When Fe3Pt2Cu (Cmmm) is calculated with r²SCAN+rVV10, the current polarization (j_↑ − j_↓)/(j_↑ + j_↓) is 57 %, the RMS Fermi velocity vF,rms is 5.74 10⁵ m/s, the lowest plasma frequency ωp along any direction is 5.43 eV, the ρλ is 11.7 10⁻¹⁶ Ω m², the best-axis resistivity scaling figure of merit ρ0 × λ is 10.8 10⁻¹⁶ Ω m² and the ρ × λ (worst-case axis) is 13.1 10⁻¹⁶ Ω m².
We ran drift-diffusion with HSE06 capture coefficients and radiative matrix elements on Ga₁₉In₁₇N₃₆:Ca (6 nm thick) and found that its decimal logarithm of the internal quantum efficiency at 10 amperes per square centimetre is 1.86 %.
We ran r²SCAN+rVV10 on MgSnF₄ (C2/c, #15) and found that its cell volume per atom is 12.7 Å3/atom.
When CuV2O6 (P-1) is calculated with r²SCAN+U, the mass density is 3.93 g/cm^3 and the energy above the lowest-energy combination of other phases is -22 meV atom⁻¹.
We ran r²SCAN+U on LiMn₂BO₆ (Fdd2, #43) and found that its mass density is 4.32 g/cm^3 and its energy above the lowest-energy combination of other phases is 123 meV atom⁻¹.
We ran r2SCAN on CdZn(CO₃)₂ (P1̄, #2) and found that its cell volume per atom is 10.4 Å3/atom.
When Rh₃P (Cmcm, #63) is calculated with r2SCAN, the cell volume per atom is 14.0 Å3/atom.
We ran r²SCAN+rVV10 on pyrite-type ZnF₂ and found that its E_form is -2.60 eV/atom. Experimentally, ZnF2 (P42/mnm) has a formation enthalpy of -764.4 kJ/mol (298 K, fluorine bomb calorimetry).
When LuAg (Pm3̄m, #221) is calculated with r2SCAN, the calculated VBM–CBM gap is 0.00 eV. In the lab, it shows a band gap of 0 eV (B2 (CsCl type), a metal, no gap).
When rock-salt LaO (Fm3̄m, #225) is calculated with PBE, the cell volume per atom is 17.2 Å3/atom.
We ran r²SCAN+rVV10 on CaHg2 (P6/mmm) and found that its net magnetic moment μ is 0.00 μ_B/atom.
When Ba₂PdO₃ (Immm, #71) is calculated with LAK, the cell volume per atom is 18.3 Å3/atom. Measurements on it find a volume of 17.39 Å³/atom (diffraction).
When HgSO4 (I-4) is calculated with r²SCANh, the calculated min. direct gap is 4.50 eV and the mass density is 5.63 g/cm^3. In experiments on HgSO4 (Pmn21), the density is 6.47 g/cm³.
When NaMoO₃F (P2₁/m, #11) is calculated with r2SCAN, the net magnetic moment μ is 0.00 μ_B/atom.
When cubic SrF₂ (+0.75% biaxial strain in the (110) plane) is calculated with PET-OMAD-S (machine-learned potential), the orientation-averaged phonon thermal conductivity at 300 K is 6.726 W/m-K and the mean κ_lat of the monoisotopic crystal at T = 300 K is 6.734 W/m-K. In the lab, unstrained SrF2 (cubic, Fm-3m) shows a thermal conductivity of 8.3 W/(m K) (single crystal, 300 K).
We ran vdW-DF-cx on WMoN₂ (P3m1, #156) and found that its cell volume per atom is 11.6 Å3/atom.
When Sc₄As₃P (Pm3̄m, #221) is calculated with PBEsol, the K0 is 96 GPa.
We ran r²SCAN+D3 on XeCl₂ (Ibam, #72) and found that its net magnetic moment μ is 0.00 μ_B/atom.
We ran HSE06+D3 on CuAlBr₄ (P4̄2c, #112) and found that its calculated VBM–CBM gap is 4.04 eV. When CuAlBr4 (P-42c) is measured, the optical gap is 4.39 eV (powder, diffuse reflectance onset).
When rock-salt RbF (Fm-3m) is calculated with PBE (remark: without LO-TO splitting), the highest optical phonon frequency at Γ is 134 cm⁻¹. Measurements on it find a highest zone-centre phonon of 156 cm⁻¹ (far-infrared reflection).
We ran r2SCAN on PtF3 (R-3) and found that its net magnetic moment μ is 0.25 μ_B/atom. Measurements on it find a saturation moment per atom of 0.2 μB (LiSbF6 type, 4.2 K, magnetization vs 1/H).
When half-Heusler TiCoSb (F4̄3m, #216) (-1.2% biaxial strain in the (001) plane) is calculated with WC, the cell volume per atom is 16.2 Å3/atom.
We ran PBE+D3(BJ) on an atomically thin sheet of α-SnO (P4/nmm, #129) (2 layers) and found that its energy of cleavage is 0.58 J/m2.
We ran r²SCAN+rVV10 on HeAlF₃ (P6̄2m, #189) and found that its mass density is 2.87 g/cm^3, its energy above the lowest-energy combination of other phases is 43 meV atom⁻¹ and its cohesion energy is 4.36 eV/atom.